Values from experiment

Task: give the experimental result for CoAl2O4 (spinel, Fd-3m, Z = 8).
Answer: cell volume 532.4 Å³

Task: give the experimental result for Ti2Cu (I4/mmm, 6 atoms per cell).
Answer: cell volume 93.4 Å³

Task: give the experimental result for CrPbO4 (P21/c, 24 atoms per cell, diffraction).
Answer: cell volume 352 Å³

Q: What cell volume has been measured for IrPb (P63/mmc, 4 atoms per cell, diffraction)?
A: 76.86 Å³.

Q: What cell volume has been measured for ZnSe (zincblende (B3), F-43m, Z = 4)?
A: 180.8 Å³.

Task: give the experimental result for CsCu3O2 (P-3m1, Z = 1, diffraction).
Answer: cell volume 129.9 Å³

Task: give the experimental result for SiO2 (low cristobalite, P43212, 12 atoms per cell).
Answer: cell volume 171.2 Å³

Task: give the experimental result for NiAl2O4 (spinel, Fd-3m, Z = 8, quenched from 1473 K, X-ray diffraction).
Answer: cell volume 521.8 Å³

Q: What cell volume has been measured for NaTmS2 (α-NaFeO2 type, R-3m, hexagonal axes, 12 atoms per cell, X-ray diffraction)?
A: 263.9 Å³.

Task: give the experimental result for CsCl (halite type, Fm-3m, Z = 4, high-temperature phase).
Answer: cell volume 345.9 Å³

Q: What cell volume has been measured for LaCu3Mn4O12 (Im-3, 40 atoms per cell, 295 K, neutron or synchrotron X-ray diffraction)?
A: 393.4 Å³.

Q: What cell volume has been measured for Zn3As2 (D5_9 type, P42/nmc, Z = 8)?
A: 819.4 Å³.

Q: What cell volume has been measured for Ag2ZnGaF7 (Imma, 44 atoms per cell, powder)?
A: 579.4 Å³.

Q: What cell volume has been measured for CsCu2Cl3 (Cmcm, Z = 4, diffraction)?
A: 631.6 Å³.

Q: What cell volume has been measured for Zr2Pd (I4/mmm, Z = 2, diffraction)?
A: 119.2 Å³.

Task: give the experimental result for CsS (Immm, 8 atoms per cell, diffraction).
Answer: cell volume 351.7 Å³

Task: give the experimental result for PaH3 (β (β-W type), Pm-3n, Z = 8).
Answer: cell volume 293.8 Å³

Task: give the experimental result for YbMn2Sb2 (P-3m1, 5 atoms per cell, diffraction).
Answer: cell volume 131.7 Å³

Q: What cell volume has been measured for YTiO3 (orthorhombic perovskite (GdFeO3-type), Pnma, Z = 4, single crystal, 20 K, Pnma setting, synchrotron single-crystal X-ray diffraction)?
A: 229.5 Å³.

Task: give the experimental result for YbFe2 (C15 Laves, Fd-3m, Z = 8, X-ray diffraction).
Answer: cell volume 380.1 Å³

Q: What cell volume has been measured for Sb2Se3 (orthorhombic, Pnma, 20 atoms per cell, 300 K, Pnma setting, powder XRD)?
A: 544.1 Å³.

Q: What cell volume has been measured for Na2CuP (Cmcm, Z = 4)?
A: 320.7 Å³.

Q: What cell volume has been measured for Ti (α, hcp, P63/mmc, 2 atoms per cell, phase stable below 880 C)?
A: 35.57 Å³.

Task: give the experimental result for CdGa2S4 (defect chalcopyrite, I-4, 14 atoms per cell, powder, 300 K, X-ray diffraction).
Answer: cell volume 311.4 Å³

Task: give the experimental result for Zn2SnO4 (cubic, Fd-3m, 56 atoms per cell).
Answer: cell volume 642.1 Å³

Task: give the experimental result for ZrP2O7 (K6_1 type, Pa-3, 40 atoms per cell).
Answer: cell volume 555.4 Å³

Task: give the experimental result for Fe2SiO4 (spinel, Fd-3m, 56 atoms per cell, single crystal, 965 K, X-ray diffraction).
Answer: cell volume 580.1 Å³

Task: give the experimental result for NiH7C5N2ClO4 (Pna21, Z = 4, 293 K, diffraction).
Answer: cell volume 882.2 Å³

Q: What cell volume has been measured for YBe13 (NaZn13 type, Fm-3c, 112 atoms per cell)?
A: 1071 Å³.

Task: give the experimental result for Li7NiN4 (P-43n, Z = 8, diffraction).
Answer: cell volume 876.7 Å³

Task: give the experimental result for Cu4As2O9 (Pnma, 60 atoms per cell, single crystal, 293 K, single-crystal X-ray diffraction).
Answer: cell volume 729.7 Å³

Q: What cell volume has been measured for MgP4Rh6 (P-6m2, Z = 1, diffraction)?
A: 150.6 Å³.